Laboratory data

composition & method & unit cell volume \\
\hline
Pr2O2S (P-3m1, 5 atoms per cell, powder, XRD pattern fitting) & experiment & 92.54 Å³, or 18.51 Å³ per atom \\
Mg2SiO4 (Imma, Z = 8, single crystal, single-crystal X-ray diffraction) & experiment & 538.4 Å³, or 9.61 Å³ per atom \\
MnSb (P63/mmc, Z = 2) & experiment & 85.38 Å³, or 21.35 Å³ per atom \\
FePO4 (P3121, Z = 3, diffraction) & experiment & 247.2 Å³, or 13.73 Å³ per atom \\
SrAl2P2O8F2 (P212121, 60 atoms per cell, diffraction) & experiment & 684.5 Å³, or 11.41 Å³ per atom \\
Li2MnCl4 (inverse spinel, Fd-3m, Z = 8, powder, neutron diffraction) & experiment & 1159 Å³, or 20.69 Å³ per atom \\
NaIO4 (scheelite type, I41/a, 24 atoms per cell) & experiment & 337.6 Å³, or 14.07 Å³ per atom \\
KAuS (Cmcm, 12 atoms per cell, diffraction) & experiment & 322.7 Å³, or 26.89 Å³ per atom \\
SnH7C3ClO (P21/c, 52 atoms per cell, 150 K, diffraction) & experiment & 599 Å³, or 11.52 Å³ per atom \\
KInP2O7 (P21/c, 44 atoms per cell, 293 K, diffraction) & experiment & 623 Å³, or 14.16 Å³ per atom \\
CaAlBO4 (Ccc2, Z = 8, diffraction) & experiment & 721.9 Å³, or 12.89 Å³ per atom \\
Te2Pd (P-3m1, Z = 1, 113 K, diffraction) & experiment & 71.7 Å³, or 23.90 Å³ per atom \\
Ga3Pd5 (Pbam, Z = 2, diffraction) & experiment & 229.6 Å³, or 14.35 Å³ per atom \\
ThGeO4 (I41/amd, 24 atoms per cell, powder diffraction refinement) & experiment & 342.9 Å³, or 14.29 Å³ per atom \\
WC (hexagonal, P-6m2, 2 atoms per cell) & experiment & 20.68 Å³, or 10.34 Å³ per atom \\
Cs2KAgF6 (cubic, Fm-3m, 40 atoms per cell) & experiment & 772.4 Å³, or 19.31 Å³ per atom \\
NiS (millerite, R3m, hexagonal axes, 18 atoms per cell, single crystal, natural crystal, about 1.6% Fe and 0.4% Co on Ni site, single-crystal X-ray diffraction) & experiment & 251.3 Å³, or 13.96 Å³ per atom \\
DySi2Au2 (I4/mmm, 10 atoms per cell, diffraction) & experiment & 180.6 Å³, or 18.06 Å³ per atom \\
Ag2H12C6N3Cl (Pna21, Z = 4, 293 K, diffraction) & experiment & 1079 Å³, or 11.24 Å³ per atom \\
BaZn2Ge2 (I4/mmm, Z = 2, X-ray diffraction) & experiment & 216.3 Å³, or 21.63 Å³ per atom \\
CaTe2O5 (P21/c, 32 atoms per cell, 293 K, diffraction) & experiment & 540 Å³, or 16.87 Å³ per atom \\
RbCl (NaCl type, Fm-3m, Z = 4) & experiment & 286.3 Å³, or 35.79 Å³ per atom \\
KMgF3 (cubic perovskite, Pm-3m, 5 atoms per cell) & experiment & 63 Å³, or 12.60 Å³ per atom \\
YbH2 (Pnma, Z = 4, diffraction) & experiment & 142 Å³, or 11.84 Å³ per atom \\